r²SCAN+rVV10 predicts that Cmcm YGe(001) on P-3m1 Ge2Sb2Te5(0001) (remark: this method failed a lab check: work of separation) has a work of separation W$_{sep}$ of 0.854 J m⁻². r²SCAN gives CaMg$_2$Ag$_4$Zn [R$\bar{3}$m] a calculated band gap of 0.00 eV. r²SCAN+rVV10 predicts that pyrite-type ZnS$_2$ has a mean atomic volume of 17.3 Å³/atom. r²SCAN+rVV10 shifted to the HSE06 gap gives InGa$_4$Te$_7$ [Pmn2$_1$] a calculated absorption onset relative to the band gap of 0.12 eV, a direct absorption edge (α = 10 μm⁻¹) of 0.69 eV, a linear absorption coefficient (direct transitions, 589 nm) of 10 per μm and an ideal solar conversion efficiency of a 0.5 micron thick PV cell without phonon-assisted absorption of 10.9 %. r²SCAN gives TiFe$_2$Ir [F$\bar{4}$3m] a spontaneous magnetization of 1.09 T and a spin polarization ratio at the Fermi level of -3 %. r²SCAN gives Na$_2$TiTe$_3$O$_{12}$ [C2/m] a magnitude of the Ti quadrupole coupling constant of 11.9 MHz and a highest pure quadrupole resonance frequency of titanium of 2.38 MHz. HISS predicts that KV$_2$O$_4$(IO$_3$)$_3$ [Ima2] (geometry: r2SCAN) has a calculated lowest direct bandgap of 3.32 eV. PET-OMat-S (machine-learned potential) predicts that Sr$_2$MoWO$_8$ [I$\bar{4}$] has a bulk modulus of 63 GPa. r²SCAN gives Ce5Si3 [P63/mcm] a N(E$_F$) of 1.13 per eV per atom. r²SCAN predicts that Ta10MoW [C2/m] (-0.75% biaxial strain in the (001) plane) has a DOS within ~0.4 eV of E$_F$ of 1.070 states/eV per atom, an elastic strain energy of 1.671 meV atom⁻¹ and an average in-plane stress (σ$_{xx}$ + σ$_{yy}$)/2 (tensile > 0) of -2.134 GPa. GW (G₀W₀@r²SCAN) predicts that Ag$_3$PS$_4$ [Pmn2$_1$] (biaxial ε$_∥$ = -0.5%, (100) plane) has a calculated band gap of 2.20 eV. Experimentally, unstrained Ag3PS4 (Pmn21) has a band gap of 2.43 eV (powder, diffuse reflectance). HSE06+SOC gives p-type conduction in BaB$_2$Se$_6$ [Cmce] a thermopower at 900 K for a doping level of 1e+18 cm⁻³ of 656 μV/K, a thermopower at 900 K for a doping level of 1e+19 cm⁻³ of 459 μV/K, a thermopower at 900 K for a doping level of 1e+20 cm⁻³ of 269 μV/K and a thermopower at 900 K for a doping level of 1e+21 cm⁻³ of 114 μV/K.